Calculations on hole carriers in monoclinic ZrSe3 (zirconium triselenide) (space group P21/m) with HSE06+SOC yield a maximum S²σ/τ at room temperature of 7.6 ×10¹⁰ W/(m K² s), a maximum S²σ/τ at 600 K of 17 ×10¹⁰ W/(m K² s) and a maximum S²σ/τ at 900 K of 28 ×10¹⁰ W/(m K² s). Calculations on cubic NbRhCuIn (space group F-43m) with r2SCAN yield a ⟨V_Bader⟩(Nb) of 14.4 Å³, a ⟨V_Bader⟩(Rh) of 19.1 Å³, a ⟨V_Bader⟩(Cu) of 13.4 Å³ and a ⟨V_Bader⟩(In) of 16.2 Å³. With MEAM (force field), we obtain for MnNi7 (space group I4/mmm) an elastic tensor component C44 of 111.6 GPa, a Poisson's ratio (Voigt–Reuss–Hill average) of 0.305, a longitudinal acoustic velocity (polycrystalline average) of 5.789 km s⁻¹, a speed of sound (shear waves, polycrystal) of 3.066 km s⁻¹ and a Debye temperature derived from elastic moduli of 457.4 K. With r2SCAN+rVV10, we obtain for P63mc ZnO(11-20) on Pna21 CdP2(110), fit 2 a work of separation W_sep of 0.852 J/m^2, a minimum atom–atom distance between film and substrate of 2.21 Å and a potential step due to the interface dipole of 0.484 eV. Calculations on monoclinic Sc2InGa2N5 (space group C2/m) with PBEsol yield a static k value of 73. With r2SCAN, we obtain for tetragonal RhCuSn4 (space group I41/amd) a density of states at the Fermi energy of 0.33 per eV per atom. With r2SCAN+U+rVV10 and HSE06, we obtain for hexagonal CsNiI3 (space group P63/mmc) a static k value of 8. Calculations on tetragonal PdNiCuGa (space group I-4m2) with rMS-RPBEl yield a mean density of states in a window of roughly ±0.2 eV centred on EF of 0.301 states/eV per atom and a mean carrier speed at the Fermi energy of 7.878 10⁵ m/s. Calculations on orthorhombic CePtSn (space group Pnma) with r2SCAN yield a bulk modulus B0 of 100 GPa. With r2SCAN, we obtain for cubic Ag7Sb (space group Fm-3m) (remark: metallic, and in good metals electrons carry most of the heat) a Pugh's ratio B/G of 3.96, a longitudinal sound velocity of 3.53 km s⁻¹, a sound velocity vT (shear mode) of 1.53 km s⁻¹, a mean sound speed of 1.73 km s⁻¹, a Debye temperature of 196 K and a minimum lattice thermal conductivity of 0.53 W m-1 K-1. Calculations on orthorhombic Sr3PdAs4 (space group Immm) with r2SCAN yield a cell length a of 4.785 Å, a lattice constant b of 5.825 Å, a unit cell dimension c of 15.65 Å, a density ρ of 5.092 g/cc and an average nearest-neighbor distance of 2.753 Å. With LDA, we obtain for CsI (space group Fm-3m) (remark: doubtful) an average Grüneisen parameter at room temperature of 1.484. In the lab, CsI (Pm-3m) shows a Grüneisen parameter of 2 (298.15 K, thermodynamic).